r2SCAN shifted to the HSE06 gap gives monoclinic RbCoTiSe3 in P2_1/m, monoclinic a calculated absorption onset relative to the band gap of 0.10 eV, a direct absorption edge (α = 10 μm⁻¹) of 1.25 eV, an absorption coefficient at 589 nm from direct transitions of 28 per μm and a photovoltaic efficiency limit of a 0.5 μm film from direct optical transitions of 26.0 %.
r²SCAN gives a dilute V impurity in cubic Bi2Ir2O7 in Fd-3m, cubic (remark: it replaces Ir) a heat of solution ΔH_sol at the solubility limit of 1.02 eV and a solute relaxation volume of 1.8 Å³ per solute atom.
r2SCAN+U predicts that cubic LaCu3O4 in Pm-3n, cubic has a volume of 12.0 Å³/atom.
r²SCAN predicts that the La_Hf–Ca_Hf complex in baddeleyite-type HfO2 (remark: the host may rearrange around Ca_Hf–La_Hf(-1); the host may rearrange around Ca_Hf(0)) has an E_bind for Ca_Hf^{0} + La_Hf^{-1} -> (Ca_Hf–La_Hf)^{-1} (positive if bound) of 0.89 eV.
r²SCAN predicts that monoclinic SrIrO4 in C2/c, monoclinic has a net magnetization of 0.00 μB/atom.
RPBE gives the (1 0 3) monoclinic Ba4GeO3 surface in P2_1/m, monoclinic an adsorption energy of atomic nitrogen at the GGA-RPBE level of -0.34 eV.
rVV10 predicts that triclinic C12H7NO3 in P-1, triclinic (at 2 GPa) has a volume of 8.8 Å³/atom. Experimentally, C12H7NO3 (P-1) at ambient pressure has a volume of 10.20 Å³/atom (293 K, diffraction).
TM predicts that neutral V_S (site 6 of 7) in rhombohedral Be3CdZn3S7 in R3m, rhombohedral (42-atom cell, from the pure elements) (remark: doubtful: it includes the strain energy of another functional's geometry) has a defect formation energy of 1.28 eV.
r²SCAN gives orthorhombic Nb12IrPt3 in Pmmm, orthorhombic a Nb-4d N(EF) per eV per Nb atom of 1.14, an Ir-5d N(EF) per eV per Ir atom of 0.40 and a Pt-5d N(EF) per eV per Pt atom of 0.61.
GGA-PBEsol gives hexagonal Zr3B4Se in P-6m2, hexagonal a density of 6.76 g/cm3, a decomposition energy ΔEd (compound minus competing phases) of 43 meV per atom and an electronic density of states at the Fermi level N(EF) of 0.12 per eV per atom.
HSE06 predicts that a configurationally random alloy of AgAl0.25Ga0.75Se2 in I-42d, tetragonal has a calculated E_gap of 1.60 eV.
r²SCAN gives tetragonal LaYSb2O8 in I-4, tetragonal a 11 component of the elastic stiffness tensor in Voigt notation of 229 GPa, a 12 component of the elastic stiffness tensor in Voigt notation of 121 GPa, a 13 component of the elastic stiffness tensor in Voigt notation of 77.6 GPa, a 33 component of the elastic stiffness tensor in Voigt notation of 187 GPa, a 44 component of the elastic stiffness tensor in Voigt notation of 37.0 GPa and a 66 component of the elastic stiffness tensor in Voigt notation of 44.8 GPa.
HSE06 gives the (1 1 0) monoclinic GdBiO4 surface in C2/c, monoclinic (O termination above Bi, from the bulk band edges) a surface EA of 4.22 eV.
r²SCAN gives monoclinic FePt in Cm, monoclinic a density of states at the Fermi energy including spin-orbit interaction of 0.63 per eV per atom and a SOC-corrected cohesive energy of 5.11 eV per atom.
r²SCAN predicts that a configurationally random alloy of La0.762Nd0.238AlO3 in Pm-3m, cubic has a volume of 10.8 Å³/atom.
r2SCAN+rVV10 predicts that orthorhombic YSc2Sb in Cmcm, orthorhombic has a maximum spin moment within an atomic sphere of 0.37 μB.
r²SCAN predicts that tetragonal CrRhIr in I4mm, tetragonal has a bare intraband plasma frequency ħω_p of 5.11 eV, a negative of the ratio of the real to the imaginary part of the permittivity at 633 nm of 0.33, a total solar absorptance of an opaque surface of 28 %, a visible light transmission (VLT) through a 10 nm film of 11 % and an absorptive part ε2 of the interband dielectric function averaged from 800 to 2500 nm of 74.
r2SCAN+rVV10 predicts that amorphous indium tin gallium oxide (In0.58Sn0.33Ga0.09O1.665) (remark: a learned potential made the glass) has a 300 K min. thermal conductivity (Cahill-Pohl) of 0.92 W/m-K, a κ_min (Cahill-Pohl, high-T limit) of 1.0 W/m-K, a longitudinal sound velocity vl of 5.09 km/s and a transverse acoustic velocity of 2.57 km/s.
GGA-PBEsol predicts that neutral V_Fe in cubic WFe4Zn in F-43m, cubic (24-atom cell) has a N(E) within ~0.4 eV of EF of 0.958 states/eV per atom, a spin polarisation near the Fermi level of -7.11 %, a net μ_spin per cell of 19.24 μB and a largest local spin magnetic moment μ_spin of 1.508 μB.
r²SCAN gives orthorhombic MnIr4Al3 in Pmmm, orthorhombic an enthalpy of formation of -0.91 eV per atom.
r2SCAN+rVV10 with HSE06 band edges predicts that a RuSi(110) [P2_13]/AlInP2(112) [P-4m2] [zincblende (110)] junction has a valence band step from AlInP2 to RuSi of 0.73 eV and a conduction band step from AlInP2 to RuSi of -0.76 eV.
r2SCAN+rVV10 predicts that rhombohedral C18H48GeSi4 in R3, rhombohedral has an electric field gradient Vzz at Ge of 3.61 ×10²¹ V/m², an EFG asymmetry parameter η at the Ge site of 0.00, an absolute value of the nuclear quadrupole coupling constant of germanium of 17.1 MHz and a highest-frequency Ge NQR line of 2.86 MHz.
r²SCAN gives tetragonal LaTa2Al4 in I4/mmm, tetragonal a 450 nm reflectance of 59 %, a 550 nm reflectance of 49 %, a 633 nm reflectance of 50 % and a 650 nm reflectance of 51 %.
r2SCAN+U predicts that triclinic Sr4CoIr3O12 in P-1, triclinic has a G-modulus of 63.8 GPa, a modulus of elasticity of 170 GPa, a negative ratio of transverse to axial strain of 0.33, a density of 7.97 g/cm3 and a hydrostatic bulk modulus of 166 GPa.
LDA predicts that a sheet of TiP2S6 in R3 (2 layers) has a CBM effective mass of 2.73 m_e.
r²SCAN predicts that hexagonal LiTmSn in P6_3mc, hexagonal has a 11 component of the elastic stiffness tensor in Voigt notation of 123 GPa, a 12 component of the elastic stiffness tensor in Voigt notation of 27.0 GPa, a 13 component of the elastic stiffness tensor in Voigt notation of 33.1 GPa, a 33 component of the elastic stiffness tensor in Voigt notation of 104 GPa and a 44 component of the elastic stiffness tensor in Voigt notation of 54.2 GPa.
r2SCAN+rVV10 predicts that hexagonal Ge3Sb2O9 in P6_3/m, hexagonal has a maximum phonon frequency of 928 1/cm, a highest longitudinal-optic mode frequency at the Brillouin zone centre of 928 1/cm, a ⟨ωph⟩ of 378 1/cm, a first-moment Debye temperature of 726 K, a widest gap in the phonon density of states of 211 1/cm and a ZPE of 70.4 meV per atom.
r²SCAN predicts that rhombohedral HfZr2NbZn8 in R3m, rhombohedral has a 5d orbital population per Hf atom (occupied states) of 3.6, a band center ε_5d − EF of occupied Hf states of -1.64 eV, a 4d orbital population per Zr atom (occupied states) of 3.6, a band center ε_4d − EF of occupied Zr states of -1.67 eV, a 4d orbital population per Nb atom (occupied states) of 4.8 and a band center ε_4d − EF of occupied Nb states of -1.42 eV.
GGA-PBEsol gives Sc2SbSe in P4/mmm a Debye temperature (elastic) of 339.3 K.
r²SCAN predicts that orthorhombic SrCaPt2Ge6 in Amm2, orthorhombic has a min. optical phonon freq. at Γ (imag. as negative) of 77.79 1/cm.
r²SCAN gives hexagonal Ba6Sc2Ti4O17 in P6_3/mmc, hexagonal (remark: has imaginary modes) a most negative phonon frequency of -72 1/cm and a maximum phonon frequency of 896 1/cm.
HSE06+SOC predicts that electrons in MgSb2O6 in P42/mnm has a maximum power factor per unit relaxation time (PF/τ) at 600 K of 6.4 ×10¹⁰ W/(m K² s) and a maximum power factor per unit relaxation time (PF/τ) at 900 K of 11 ×10¹⁰ W/(m K² s).